* Ba₄Cl₅F₃ in P4̄3m, No. 215: DFT (LDA) ω_max(Γ) of the simulation cell 230.5 cm⁻¹
* In₄Se₃S in P6̄m2, No. 187: optB88-vdW (remark: doubtful: the gap is so narrow that the bands may be inverted) reciprocal of the direction-averaged inverse hole effective mass 0.094 m_e
* K (potassium) in Im3̄m, No. 229: PET-OMAD-S (machine-learned potential) volume 70.6 A^3/atom [measured: volume 72.23 Å³/atom (78 K, diffraction)]
* Mo₃W in C2/m, No. 12, -1% biaxial strain in the (010) plane: DFT-PBEsol N(E) within ~0.2 eV of E_F 0.566 states/eV per atom, E(ε) − E(0) 5.195 meV per atom, average in-plane stress (tensile positive) -5.102 GPa
* tetragonal lead tellurite: DFT-r2SCAN ρ 7.36 g/cm3, energy above the lowest-energy combination of other phases -10 meV per atom, cohesive energy (E_coh) 3.94 eV per atom [measured: PbTeO3 (tetragonal): density 7.531 g/cm³ (calculated from X-ray cell)]
* hexagonal diamond silicon in P6₃/mmc, No. 194, +1.5% biaxial strain in the (10-10) plane: B3LYP computed bandgap energy 1.50 eV [measured: unstrained Si (4H, P63/mmc): optical gap 1.2 eV (single crystal)]
* Ti₃O₅F in P4/mmm, No. 123: r²SCAN+rVV10 E_form -3.29 eV per atom
* CdTb₄O₄Cl₆ in P3̄m1, No. 164: vdW-DF-cx ρ 5.49 g/cm3
* PtZrGe in F4̄3m, No. 216: DFT (LDA) elastic stiffness c44 81.26 GPa, Hill-averaged Poisson ratio 0.325, longitudinal acoustic velocity (polycrystalline average) 4.938 km/s, speed of sound (shear waves, polycrystal) 2.517 km/s, elastic Debye temperature θ_D 315.7 K
* AlNbC in P4/nmm, No. 129: r²SCAN+SOC E_form -0.31 eV per atom
* K2Te in Fm-3m, +1% biaxial strain in the (001) plane: DFT-PBEsol (remark: doubtful) reciprocal of the direction-averaged inverse hole effective mass 2.391 m_e
* AlB2-type niobium diboride, +1% biaxial strain in the (11-20) plane: DFT-r2SCAN bulk resistivity at room temperature 10.9 μΩ cm [measured: unstrained NbB2 (AlB2 type, P6/mmm): resistivity 32 μΩ cm (298 K)]